{"formula": "LaAuSb₂", "sg": "P4/nmm, tetragonal", "xc": "HSE06", "mean atomic volume [Å^3/atom]": 26.1, "measured": "volume = 25.66 Å³/atom (diffraction)"}
{"formula": "ThGeO₄", "sg": "I4₁/a, tetragonal", "xc": "r2SCAN", "mean atomic volume [Å^3/atom]": 12.8, "measured": "ThGeO4 (I41/amd): volume = 14.24 Å³/atom (diffraction)"}
{"formula": "Sc₄Pb₃Ge", "sg": "Cm, monoclinic", "xc": "r2SCAN", "mean atomic volume [Å^3/atom]": 23.7}
{"formula": "Cr₃B₂", "sg": "P4/mbm, tetragonal", "xc": "r2SCAN", "mean atomic volume [Å^3/atom]": 8.9}
{"formula": "Ti5NbC5", "sg": "Cm", "xc": "r2SCAN+rVV10", "mean atomic volume [Å^3/atom]": 11.2}
{"formula": "Y₃NbN₄", "sg": "Cmmm, orthorhombic", "xc": "r2SCAN", "mean atomic volume [Å^3/atom]": 13.3}
{"formula": "In₂AlGaN₂As₂", "sg": "Pm, monoclinic", "case": "1/1 superlattice", "xc": "PBEsol", "mean atomic volume [Å^3/atom]": 18.8}
{"formula": "NiRuGa₂", "sg": "Fm3̄m, cubic", "xc": "r2SCAN", "mean atomic volume [Å^3/atom]": 12.8}
{"formula": "Hf₂RhGe₂", "sg": "P4/mbm, tetragonal", "xc": "r2SCAN", "mean atomic volume [Å^3/atom]": 17.1}
{"formula": "Sr3B2S6", "sg": "C2/c", "xc": "r2SCAN", "mean atomic volume [Å^3/atom]": 23.4, "measured": "volume = 23.05 Å³/atom (diffraction)"}
{"formula": "TaNi", "sg": "P4/mmm, tetragonal", "xc": "PET-OMat-S (machine-learned potential)", "mean atomic volume [Å^3/atom]": 14.3}
{"formula": "Sb3GaS4Te2", "sg": "Cm", "xc": "HSE06", "mean atomic volume [Å^3/atom]": 34.8}
{"formula": "BeZrO₃", "sg": "R3̄c, rhombohedral", "xc": "r2SCAN", "mean atomic volume [Å^3/atom]": 10.7}
{"formula": "(SrₓCa₁₋ₓ)₂SiO₄ (x = 0.625)", "sg": "P2₁/c, monoclinic", "case": "random substitutional alloy", "xc": "r2SCAN", "mean atomic volume [Å^3/atom]": 13.4}
{"formula": "MgBiSbF12", "sg": "P1", "xc": "HSE06+D3(BJ)", "mean atomic volume [Å^3/atom]": 13.7}
{"formula": "Ni₂CuGe₄", "sg": "R3̄m, rhombohedral", "xc": "SevenNet-0 (machine-learned potential)", "mean atomic volume [Å^3/atom]": 15.3}
{"formula": "Ca₂Cu₂Ag", "sg": "C2/c, monoclinic", "xc": "r2SCAN", "mean atomic volume [Å^3/atom]": 21.2}
{"formula": "phenakite-type LiZnPO₄", "xc": "r2SCAN", "mean atomic volume [Å^3/atom]": 11.6, "measured": "volume = 11.61 Å³/atom (293 K, diffraction)"}
{"formula": "Ba₁₄Cu₂In₄N₇", "sg": "P2/m, monoclinic", "xc": "r2SCAN+rVV10", "mean atomic volume [Å^3/atom]": 29.1, "measured": "volume = 29.25 Å³/atom (293 K, diffraction)"}
{"formula": "Zr₂Ni₁₂Si₇", "sg": "P3̄, trigonal", "xc": "PBEsol", "mean atomic volume [Å^3/atom]": 12.1}
{"formula": "La₂Cu₃Al", "sg": "P6₃/mmc, hexagonal", "xc": "PET-OMat-S (machine-learned potential)", "mean atomic volume [Å^3/atom]": 19.6}
{"formula": "Tl₄Sb₄TeS₇", "sg": "P1, triclinic", "xc": "vdW-DF-cx", "mean atomic volume [Å^3/atom]": 27.6}
{"formula": "Pt₂AuCu", "sg": "R3̄m, rhombohedral", "xc": "PBEsol", "mean atomic volume [Å^3/atom]": 14.7}
{"formula": "BaFe₂Se₃", "sg": "Pnma, orthorhombic", "xc": "rVV10", "mean atomic volume [Å^3/atom]": 24.5, "measured": "volume = 24.50 Å³/atom (5 K, diffraction)"}